Reported measurements

formula, source, volume of the conventional unit cell [Å³]
"TiN (cubic, Fm-3m, Z = 4)", measured, 76.15
"Y2Te3MoO12 (Pnma, 72 atoms per cell, 298 K, diffraction)", measured, 1004
"PtSn2 (fluorite or antifluorite type, Fm-3m, 12 atoms per cell)", measured, 265.4
"BaNaCaCe2C4O12F (P63/mmc, 44 atoms per cell, diffraction)", measured, 518.4
"KNbO3 (cubic perovskite, Pm-3m, Z = 1)", measured, 65.01
"K2Li4UO6 (P-3m1, 13 atoms per cell, diffraction)", measured, 177.3
"CdCr2O4 (cubic spinel, Fd-3m, 56 atoms per cell, single crystal, 10 K, x-ray diffraction)", measured, 633.6
"LaAlO3 (cubic perovskite, Pm-3m, Z = 1, 850 K)", measured, 55.36
"Ta3Cr3N (eta (filled Ti2Ni type), Fd-3m, Z = 16)", measured, 1493
"ZrMn2 (hexagonal, P63/mmc, Z = 4)", measured, 181.2
"HoNi2Ge2 (CeAl2Ga2 type, I4/mmm, 10 atoms per cell)", measured, 157.8
"NaNd2RuO6 (P21/c, 20 atoms per cell, diffraction)", measured, 255.8